DFT results

AgZnCrF6 (P-31c)
functional: r2SCAN+U
Curie–Weiss temperature: 0.009 K

TiNbV (P4/nmm, #129)
functional: r2SCAN
remark: The state that began with all its spins parallel has moments of quite other sizes, and lies 88 meV per spin above this order in r2SCAN, which is far less than in the model. So its spins don't follow the model, and none of these values can be relied on
Curie–Weiss temperature: -2040 K

C2H7GdO8S (P-1, #2)
functional: r2SCAN+rVV10
Curie–Weiss temperature: 0.73 K

Sr3CrSb2O9 (P-3m1, #164)
functional: r2SCAN
Curie–Weiss temperature: 237 K

Ti3Co2Zn3 (P-62m, #189)
functional: r2SCAN
Curie–Weiss temperature: 129 K

ZnFeNpO6 (P-31c, #163)
functional: r2SCAN+U
Curie–Weiss temperature: -32 K

Sr2Fe2Ge2C (C2/m)
functional: r2SCAN
Curie–Weiss temperature: -810 K

TiRhGa (P63/mmc, #194)
functional: r2SCAN
remark: The state that began with all its spins parallel has lost its moments, and lies 12 meV per spin above this order in r2SCAN, which is far more than parallel spins do in the model. So its spins don't follow the model, and none of these values can be relied on
Curie–Weiss temperature: 57 K

Mg2Co3O8 (P-1, #2)
functional: r2SCAN+U
Curie–Weiss temperature: -4.1 K

Rb2WF6 (P-3m1)
functional: r2SCAN+U
Curie–Weiss temperature: -0.79 K

Ca2Ir2O7 (Fd-3m, #227)
functional: r2SCAN
Curie–Weiss temperature: 12 K

vanadium monoselenide (VSe) (P63/mmc, #194)
functional: r2SCAN
Curie–Weiss temperature: -544 K
measured: Curie-Weiss temperature = -2570 K (NiAs type (B8_1), Curie-Weiss fit above 163 K, susceptibility)

NaMnScF6 (P42nm)
functional: r2SCAN+U
Curie–Weiss temperature: -0.16 K

Cd2MnS3 (Cm, #8)
functional: r2SCAN
Curie–Weiss temperature: -310 K

Gd2O2(SO4) (C2/c)
functional: r2SCAN
Curie–Weiss temperature: -20 K
measured: Gd2O2(SO4) (phase not stated): Curie-Weiss temperature = -5 K (powder, magnetic susceptibility)

KMnAsCl6 (P312, #149)
functional: r2SCAN+U+rVV10
Curie–Weiss temperature: -2.4 K

Fr2RbCrF6 (Fm-3m)
functional: r2SCAN+U
Curie–Weiss temperature: -0.56 K

Ba4Sn3MoO12 (I4/mmm, #139)
functional: r2SCAN+U
Curie–Weiss temperature: -2.1 K

RbMnInI4 (P21/m, #11)
functional: r2SCAN+U+rVV10
Curie–Weiss temperature: -7.4 K

Li2BaMnV2O8 (P-3, #147)
functional: r2SCAN+U
Curie–Weiss temperature: -2.5 K

Ag2CoScF7 (Imma, #74)
functional: r2SCAN+U
Curie–Weiss temperature: -26 K

Na2MnHf2Te6 (C2/m, #12)
functional: r2SCAN+rVV10
Curie–Weiss temperature: -25 K

Mg5MnSb4 (P3m1, #156)
functional: r2SCAN
Curie–Weiss temperature: -441 K

K3NaOs2O9 (P63/mmc, #194)
functional: r2SCAN
Curie–Weiss temperature: 355 K

NiPdV2O8 (P-3m1)
functional: r2SCAN+U
Curie–Weiss temperature: 0.40 K

CsRhF6 (R-3, #148)
functional: r2SCAN
Curie–Weiss temperature: -8.8 K

ferrous pyrophosphate (Fe2P2O7) (C2/m, #12)
functional: r2SCAN+U
Curie–Weiss temperature: -8.9 K

Ba2NiRhO6 (Fm-3m, #225)
functional: r2SCAN+U
Curie–Weiss temperature: 140 K

Cs2Gd2TeS3 (P3m1, #156)
functional: r2SCAN+rVV10
Curie–Weiss temperature: -9.7 K

Zr2NbGa2 (P4/mbm, #127)
functional: r2SCAN
remark: The state that began with all its spins parallel has lost its moments, and lies 14 meV per spin above this order in r2SCAN, which is far less than parallel spins do in the model. So its spins don't follow the model, and none of these values can be relied on
Curie–Weiss temperature: -88 K
energy width of the spin-wave spectrum: 134 meV

normal spinel zinc ferrite
functional: r2SCAN+U
Curie–Weiss temperature: -12 K
measured: Curie-Weiss temperature = -25 K (roughly, the lowest of crystals that differ in disorder, from the magnetic susceptibility)